Calculated properties

Au₆Pd₂Sn₃Sb (No. 25) was studied in DFT-PBEsol, where its enthalpy of formation equals 0.05 eV/atom.

InGa₂Al₂N₅ (No. 44) was studied in DFT-HSE06, where its enthalpy of formation equals -0.77 eV/atom.

Within DFT-r2SCAN, SrRh5Ge3 (Pnma) (no spin) is found to have an enthalpy of formation of -0.66 eV/atom.

Fe₄(P₄O₁₃)(PO₄)(P₂O₇) (No. 2) was studied in r2SCAN+U, where its enthalpy of formation equals -2.20 eV/atom.

Within DFT-r2SCAN, Ni₂Pt₃ (No. 166) is found to have an enthalpy of formation of -0.13 eV/atom.

Ba₅AgZn₄ (No. 123) was studied in r2SCAN+SOC (remark: doubtful: it includes the strain energy of another functional's geometry), where its enthalpy of formation equals -0.16 eV/atom.

ErMn2Si2 (I4/mmm) was studied in DFT-r2SCAN, where its enthalpy of formation equals -0.64 eV/atom.

Within r2SCAN+rVV10, PrNpO₂I₂ (No. 99) is found to have an enthalpy of formation of -2.81 eV/atom.

Within r2SCAN+rVV10, Cs₄N₂Br₃ (No. 15) is found to have an enthalpy of formation of -1.40 eV/atom.

Within DFT-r2SCAN, FrSi(P₂O₇)F (No. 4) is found to have an enthalpy of formation of -2.63 eV/atom.

ZrMnPt₂ (No. 47) was studied in MS-B86bl (remark: not the ground state), where its enthalpy of formation equals -0.81 eV/atom.

La18Pd15ZnSn14 (Amm2) was studied in DFT-r2SCAN, where its enthalpy of formation equals -0.86 eV/atom.

Within r2SCAN+rVV10, BaCuBr₃ (No. 14) is found to have an enthalpy of formation of -1.65 eV/atom.

Zr3Ti3CoSe2 (P-62m) was studied in vdW-DF2, where its enthalpy of formation equals -0.60 eV/atom.

Nb₆RuAu (No. 200) was studied in DFT-r2SCAN, where its enthalpy of formation equals -0.20 eV/atom.

Within DFT-r2SCAN, WAl₄ (No. 8) is found to have an enthalpy of formation of -0.15 eV/atom.

δ-CsPbI₃ (No. 62) was studied in revPBE, where its enthalpy of formation equals -1.05 eV/atom. In experiments on it, the formation enthalpy is -538.9 kJ/mol (solution calorimetry in DMSO).

Within DFT-r2SCAN, Li₂LaRuO₆ (No. 225) is found to have an enthalpy of formation of -1.65 eV/atom.

Li2Ca6Sc4O11 (P-3m1) was studied in DFT-r2SCAN, where its enthalpy of formation equals -2.97 eV/atom.

Within DFT-r2SCAN, MnNi4Zn3 (R-3m) is found to have an enthalpy of formation of -0.25 eV/atom.

Within DFT-r2SCAN, Sc₄SeS₃ (No. 221) is found to have an enthalpy of formation of -2.01 eV/atom.

La₂Au₄GaGe₃ (No. 115) was studied in DFT-r2SCAN, where its enthalpy of formation equals -0.69 eV/atom.

Within DFT (LDA), Be₂CuScTe₄ (No. 121) is found to have an enthalpy of formation of -0.42 eV/atom.

Within DFT-r2SCAN, Zn2HfGeO6 (R3) is found to have an enthalpy of formation of -2.28 eV/atom.